First-principles data

- CaIrO₃ (calcium iridate) in P6₃22, #182: r2SCAN E_f -1.82 eV per atom
- CrF₅ (chromium pentafluoride) in C2/c, #15: r²SCAN+U+rVV10 b-axis hole effective mass 10 m0, hole eff. mass (6° from a) 19 m0, hole effective mass at 6° from the c* axis 34 m0
- SnClF in Pnma: r²SCAN+rVV10 minimum Sn–F interatomic distance 2.22 Å, minimum Sn–Cl interatomic distance 2.53 Å
- Fm-3m Al(110) on P-3m1 La2O3(01-11): r²SCAN+rVV10 shortest interatomic distance across the interface 1.81 Å, interfacial dipole energy 2.03 eV
- Sc₃N in P3̄m1, #164: r2SCAN bulk modulus 88 GPa
- Mg₄SnSiO₈ in F4̄3m, #216: SCAN volume 10.3 Å^3/atom
- Rh₄Sb₃AsSe₄ in R3, #146: PBEsol electron band mass 0.33 m0
- La₂AgScTe₅ in Cmc2₁, #36: r²SCAN+rVV10 EFG Vzz (Ag) 6.48 ×10²¹ V/m², quadrupole asymmetry parameter for silver 0.08, EFG Vzz (Sc) -1.75 ×10²¹ V/m², quadrupole asymmetry parameter for scandium 0.34, magnitude of the Sc quadrupole coupling constant 9.33 MHz, frequency of the uppermost Sc NQR line 1.98 MHz
- K₂MnU₂S₆ in C2/m, #12: r²SCAN+rVV10 μ0M 0.35 T, spin polarisation P(EF) 100 %
- Ag₂Au₃ in I4/mmm, #139: PBEsol + spin-orbit coupling electron–phonon mass-enhancement parameter λ 0.16, share of the total EPC constant due to the three lowest-frequency phonon branches 30 %, critical temperature for superconductivity 0.00 K, anisotropic superconducting transition temperature 0.00 K, phonon-enhanced Sommerfeld coefficient 3.9 mJ/(K² mol of formula units), density of states at the Fermi level for both spins 0.28 per eV per atom
- Ba3Pt3Sn in Cmcm, 119Sn Mössbauer spectrum: r2SCAN tin isomer shift referenced to SnO₂ or CaSnO₃ 1.81 mm/s, QS(Sn) 0.44 mm/s, EFG Vzz (Sn) -4.91 ×10²¹ V/m², quadrupole asymmetry parameter for tin 0.67
- PbSi7C2 in Cm: r2SCAN mean Pb-site bond distance (CN = 4) 2.424 Å
- C₁₆H₁₆N₂OS in P1̄, #2: r²SCAN + spin-orbit coupling VB spin splitting 0.00 meV, linear-in-k valence-band spin-splitting parameter 0.00 eV Å, CB spin splitting 0.00 meV, spin-splitting coefficient α for conduction electrons 0.00 eV Å
- Ta₂MoSi₂C₅ in P3m1, #156, P3m1 chemical order, 21% hetero-pairs: PET-OMAD-S (machine-learned potential) E_f 0.13 eV per atom
- Lu₅Si₃ in P6₃/mcm, #193: SCAN unit cell dimension a 8.149 Å, lattice parameter c 6.086 Å [measured: a = 8.2, c = 6.142 Å (diffraction)]
- RbKS₅ in Cm, #8: HSE06 calculated VBM–CBM gap 2.64 eV
- Mg₃InGaO₆ in R3m, #160: LDA E_f -2.61 eV per atom
- PdSeO4 in C2/c, N on O's site, site 8f at 0.02 0.23 0.08: r²SCAN with HSE06 band edges full width at half maximum of the emission band at 300 K for hole capture at charge -1 0.40 eV
- TiTaC₂ in P4/mmm, #123: r2SCAN bulk modulus 305 GPa
- Mg₆SeS₅ in C2/m, #12, interstitial magnesium: r²SCAN with HSE06 band edges (remark: further charges may be stable) zero-phonon line (ZPL) for hole capture at q = +1 2.99 eV, Franck–Condon shift for hole capture at charge +1 0.86 eV, average phonon energy for hole capture in charge state +1 35 meV, lower-bound Huang-Rhys factor for capture of a hole by the defect with charge +1 24.5, classical activation barrier to radiationless hole capture at a centre of charge +1 1.31 eV, emission peak energy for radiative hole capture in charge state +1 2.12 eV
- Hf₂ZrNiPd₃As₄ in Pm, #6: r2SCAN average QTAIM atomic volume of Hf 13.7 Å³, average QTAIM atomic volume of Zr 13.8 Å³, average QTAIM atomic volume of Ni 13.0 Å³, average QTAIM atomic volume of Pd 18.3 Å³, average QTAIM atomic volume of As 21.0 Å³
- C₁₂H₁₈F₁₂FeN₆Sb₂ in R3̄, #148: r²SCAN+rVV10 minimum C–H interatomic distance 1.09 Å, minimum C–N interatomic distance 1.15 Å, minimum Sb–F interatomic distance 1.89 Å, minimum Fe–N interatomic distance 1.90 Å
- LiBa₅GaN₃F₅ in Pnma, #62: r2SCAN minimum Ga–N interatomic distance 1.89 Å, minimum Li–F interatomic distance 1.95 Å, minimum Ba–N interatomic distance 2.68 Å
- SrY2F8 in C2/m, electrons: HSE06 + spin-orbit coupling absolute Seebeck coefficient S(T = 300 K) at doping level N = 1e+18 cm⁻³ -475 μV K⁻¹, absolute Seebeck coefficient S(T = 300 K) at doping level N = 1e+19 cm⁻³ -280 μV K⁻¹, absolute Seebeck coefficient S(T = 300 K) at doping level N = 1e+20 cm⁻³ -112 μV K⁻¹, absolute Seebeck coefficient S(T = 300 K) at doping level N = 1e+21 cm⁻³ -29 μV K⁻¹
- D019 Fe₃Ge, uniaxial strain ε = +1.2% along [0001]: r2SCAN total magnetic moment per atom 1.91 μB/atom [measured: unstrained Fe3Ge (hexagonal D0_19 (ε), P63/mmc): saturation moment per atom 1.65 μB (0 K)]
- Rb₂MgPu₂Se₆ in C2/m, #12: r²SCAN+rVV10 total magnetic moment per atom 0.73 μB/atom
- BaMg₂Sb₂(0001)/Sm₂O₂Te(102): r²SCAN+rVV10 with HSE06 band edges (remark: 4f levels left out) valence band offset of the film with respect to the substrate 0.734 eV, conduction band offset of the film with respect to the substrate -0.125 eV
- Nb2Pd in Fmmm, +1% biaxial strain in the (100) plane: PET-MAD-S 1.6 (machine-learned potential) (remark: without LO-TO splitting) maximum zone-center phonon frequency (no LO-TO splitting) 213 cm^-1
- C₇H₁₀FO₇PS in P1̄, #2: r²SCAN + spin-orbit coupling VB spin splitting 0.00 meV, linear-in-k valence-band spin-splitting parameter 0.00 eV Å, CB spin splitting 0.00 meV, spin-splitting coefficient α for conduction electrons 0.00 eV Å
- Ir₂Se₃ (iridium(III) selenide) in R3̄c, #167: r2SCAN G-modulus 77.4 GPa, elastic modulus 198 GPa, transverse contraction ratio 0.28, calculated density 10.8 g/cm³, B 148 GPa, Ranganathan–Ostoja-Starzewski anisotropy index 0.63
- CaB4S7 in Pmn21, Fe on Ca's site: r²SCAN with HSE06 band edges E(+/0) - E_VBM 0.50 eV, E_CBM - E(+/0) 3.27 eV, E(0/-) - E_VBM 2.47 eV, E_CBM - E(0/-) 1.30 eV
- LuPd2Sn in Fm-3m: r2SCAN interband ε2 at 3 eV 5.8, interband ε2 at 5 eV 8.8